Simulation summary

Crystal, Symmetry, lab value, Theory, Incompressibility [GPa]
Ga2CoLa, Cmmm, -, r2SCAN, 84
Zn2Au4Y3, Amm2, -, r2SCAN, 99
ZrSnSe4, I-4, -, PET-OMat-S (machine-learned potential), 9
La4Pd3Ag, Pmm2, -, r2SCAN, 65
α-Sr2VO4, I4/mmm, "bulk modulus 135 GPa (powder, Vinet fit)", r²SCAN+U, 129
AlZn2PdSc4, R-3m, -, r2SCAN, 90
In4PdCa5, P4/mmm, -, r2SCAN, 42
Ag3Mg2SbO6, R-3c, -, r2SCAN, 123